DFT results

According to HSE03, CsCl-type RhIn [Pm-3m] (-1% biaxial strain in the (001) plane) has a lowest optical phonon frequency at Γ (imaginary shown as negative) of 169.2 cm⁻¹.
At the DFT-r2SCAN level, the Te 3d core level of Zr5Te6 [P-3m1] (reference: NiTe2, in space group 164) shows a binding energy EB (EF = 0) of 572.98 eV, a chemical shift of the core level of 0.36 eV, an initial-state shift of -0.23 eV and a final-state contribution to the CLS of 0.59 eV.
At the r2SCAN with HSE06 band edges level, a native aluminum interstitial in kyanite (Al2SiO5) [P-1, no. 2] (remark: further charges may be stable) shows an unpaired-electron count n_unp at a net charge of +3 of 0.00, an unpaired-electron count n_unp at a net charge of +2 of 1 and an unpaired-electron count n_unp at a net charge of +1 of 0.00.
At the r2SCAN+U+rVV10 level, CoSn2O6 [Pbcn, no. 60] shows a ρ_calc of 6.79 g/cc and an energy relative to competing phases of 122 meV atom⁻¹.
At the r2SCAN+rVV10 with HSE06 band edges level, cubic Nb3Pt(111)/hexagonal CaAgP(10-10) (remark: this method failed a lab check: a barrier's change between two metals on one substrate) shows an electron Schottky barrier of -0.0995 eV and a hole Schottky barrier of 0.241 eV.
At the mBJ level, demicheleite-(Br) (bismuth sulfobromide) (structure from r2SCAN with the rVV10 vdW correction) shows a calculated smallest valence-to-conduction band separation at the same k-point of 2.70 eV. As measured, BiSBr (Pnma) has a smallest direct gap of 1.97 eV (nanostructure, diffuse reflectance).
According to r2SCAN+rVV10, SrAgSCl [R-3m] has a number of 4d electrons per silver atom in filled states of 9.9, an Ag 4d-band center vs. VBM (occupied states) of -2.98 eV, a number of 3p electrons per sulfur atom in filled states of 5.2, a S 3p-band center vs. VBM (occupied states) of -2.22 eV, a number of 3p electrons per chlorine atom in filled states of 5.8 and a Cl 3p-band center vs. VBM (occupied states) of -3.02 eV.
At the DFT-HSE06 level, a hafnium-site vacancy paired with a substitutional tungsten impurity at the hafnium site in ordered Hf0.5Zr0.5O2 [Pc, no. 7] (ordered alloy) (remark: W_Hf–v_Hf(-4) may not be converged; W_Hf–v_Hf can rearrange into a lower defect; a level of W_Hf–v_Hf may be missing) shows a μ_spin(q = -4) of 2 μB.
At the DFT-r2SCAN level, NaBa2TlI6 [R3, no. 146] shows a formation energy per atom of -1.8 eV per atom.
According to DFT-r2SCAN, Lu5Si3O [I4/mcm] has a lutetium 5d density of states at the Fermi energy per eV per lutetium atom of 0.74, a lutetium 4f density of states at the Fermi energy per eV per lutetium atom of 0.002, a silicon 3p density of states at the Fermi energy per eV per silicon atom of 0.096 and an oxygen 2p density of states at the Fermi energy per eV per oxygen atom of 0.046.
At the DFT-r2SCAN level, ScCu3Zn2 [P63/mmc, no. 194] shows an avg. Bader charge (Sc) of 1.61 e, an avg. Bader charge (Cu) of -0.51 e and an avg. Bader charge (Zn) of -0.04 e.
According to DFT-r2SCAN, Rb3Ca2PuO6 [C2/m, no. 12] has a cell volume per atom of 17 Å3/atom.
According to r2SCAN+rVV10, ε-Cu15Si4(110)/fcc Cu(100) has a work of separation per unit area of 3.18 J m-2, a shortest interatomic distance across the interface of 2.33 Å and a Φ(Cu15Si4) − Φ(Cu) of -0.0667 eV.
According to r2SCAN+rVV10 shifted to the HSE06 gap, C13H20Br2N4Ni [P-1, no. 2] has a static index of refraction (electronic only) of 1.69, a clamped-ion dielectric permittivity ε(∞) of 2.87, a 589 nm refractive index of 1.72, a birefringence in the long-wavelength limit of 0.099, a birefringence (λ = 589 nm) of 0.108 and an Abbe's number of 36.
According to HSE06 + SOC, Ca2Mg2GeSi [P4mm] has an intrinsic a-axis conductivity normalised by the relaxation time τ at 300 K of 0.0011 ×10¹⁸ per Ω m s, an intrinsic a-axis conductivity normalised by the relaxation time τ at 600 K of 0.24 ×10¹⁸ per Ω m s, an intrinsic a-axis conductivity normalised by the relaxation time τ at 900 K of 1.8 ×10¹⁸ per Ω m s, a ratio of c-axis electrical conductivity to relaxation time at 300 K without doping of 0.00028 ×10¹⁸ per Ω m s, a ratio of c-axis electrical conductivity to relaxation time at 600 K without doping of 0.068 ×10¹⁸ per Ω m s and a ratio of c-axis electrical conductivity to relaxation time at 900 K without doping of 0.56 ×10¹⁸ per Ω m s.
According to DFT-r2SCAN, AgMg(CO3)2 [P-1, no. 2] has a mean force-constant self-term for Ag of 160 N/m, a mean force-constant self-term for Mg of 149 N/m, a mean force-constant self-term for C of 868 N/m and a mean force-constant self-term for O of 398 N/m.
According to r2SCAN+rVV10 shifted to the HSE06 gap, Na2HoYSe4 [P2/m, no. 10] has a RI (λ = 589 nm, ⊥ ab plane) of 2.40, a refractive index at 589 nm for light polarized along b of 2.57 and a refractive index at 589 nm for light polarized along a of 2.57.
According to DFT-r2SCAN, Ca2MgIrO6 [P21/c, no. 14] has a formation energy per atom of -2.3 eV per atom.
According to DFT-r2SCAN, a neutral phosphorus-site vacancy in calcium triphosphide (CaP3) [P-1, no. 2] (2i site at (0.37, 0.68, 0.89), P-rich conditions) has a defect formation enthalpy ΔHf of 1.5 eV.
According to r2SCAN+rVV10 shifted to the HSE06 gap, C7H4Cl2N4 [P21/c, no. 14] has a static index of refraction (electronic only) of 1.83, a clamped-ion dielectric permittivity ε(∞) of 3.34, a 589 nm refractive index of 1.88, a birefringence in the long-wavelength limit of 0.394, a birefringence (λ = 589 nm) of 0.441 and an Abbe's number of 22.
According to BEEF-vdW, VCrPt6 [P4/mmm] (+1.5% biaxial strain in the (001) plane, other dimensions held) has a D(E) averaged from about 0.2 eV below to about 0.2 eV above EF of 1.078 states/eV per atom, a spin polarisation near the Fermi level of 50.10 %, a largest on-site spin moment of 3.258 μB, a strain energy per atom of 8.853 meV atom⁻¹ and a mean biaxial stress (tension positive) of 6.156 GPa.
At the r2SCAN with HSE06 band edges level, a substitutional fluorine impurity at the tellurium site in LaAgOTe [P4/nmm, no. 129] (under the most favorable growth conditions for the defect) (remark: further charges may be stable) shows a formation energy (EF = Eg/2) of 1.92 eV.
According to DFT-r2SCAN, FePd3Cu2 [P4/mmm, no. 123] has an intensity reflection coefficient at 450 nm of 60 %, an intensity reflection coefficient at 550 nm of 65 %, an intensity reflection coefficient at 633 nm of 67 % and an intensity reflection coefficient at 650 nm of 68 %.
At the DFT-r2SCAN level, YFe5B2 [Immm, no. 71] shows a bandwidth of hyperbolic dispersion of 0.00 eV and an absorptive part ε2 of the interband dielectric function averaged from 800 to 2500 nm of 37.
At the r2SCAN+U level, CsPuVCl6 [P312] shows a number of 5p electrons per cesium atom in filled states of 6.0, a Cs 5p-band center vs. VBM (occupied states) of -8.02 eV, a number of 6d electrons per plutonium atom in filled states of 1.7, a number of 5f electrons per plutonium atom in filled states of 5.2, a Pu 5f-band center vs. VBM (occupied states) of -1.04 eV and a number of 3d electrons per vanadium atom in filled states of 3.6.
According to r2SCAN+rVV10, Y6PtTe3S2 [C2/m] has an average Bader volume of Y of 16.1 Å3, an average Bader volume of Pt of 37.5 Å3, an average Bader volume of Te of 39.3 Å3 and an average Bader volume of S of 28.9 Å3.
According to HISS, zirconium diselenide (ZrSe2) [R-3m, no. 166] has a calculated band gap of 1.2 eV. Experiment gives ZrSe2 (P-3m1) a band gap of 1.18 eV.
According to PBEsol+DMFT, SrCaRuH6 [F-43m, no. 216] has a maximum long-time d-shell magnetic moment in the paramagnetic phase of 0.000 μB and a largest instantaneous d-shell magnetic moment of 1.191 μB.
At the r2SCAN+rVV10 level, Cd(0001) on tetragonal zirconia-structured HfO2(101) shows an interfacial separation of 2.60 Å.
At the DFT-HSE06 level, a native sulfur interstitial in AgCu2PS4 [Pmn21, no. 31] shows a (0/+1) thermodynamic transition level above the valence band edge of 0.35 eV, a (0/+1) thermodynamic transition level below the conduction band edge of 2.07 eV, a (-2/0) thermodynamic transition level above the valence band edge of 2.01 eV and a (-2/0) thermodynamic transition level below the conduction band edge of 0.41 eV.
At the r2SCAN+rVV10 level, Ge substituting for Al in YIrAl4Si2 [P4/mmm] (1 in 16) shows a D(E) averaged from about 0.4 eV below to about 0.4 eV above EF of 0.272 states/eV per atom.
According to DFT-r2SCAN, PdZrF6 [R-3, no. 148] (for T = 300 K) has a median mean free path of heat-carrying phonons of 12 nm, a median heat-carrier speed of 2.4 km s⁻¹ and a median phonon scattering time for heat-carrying modes of 4.9 ps.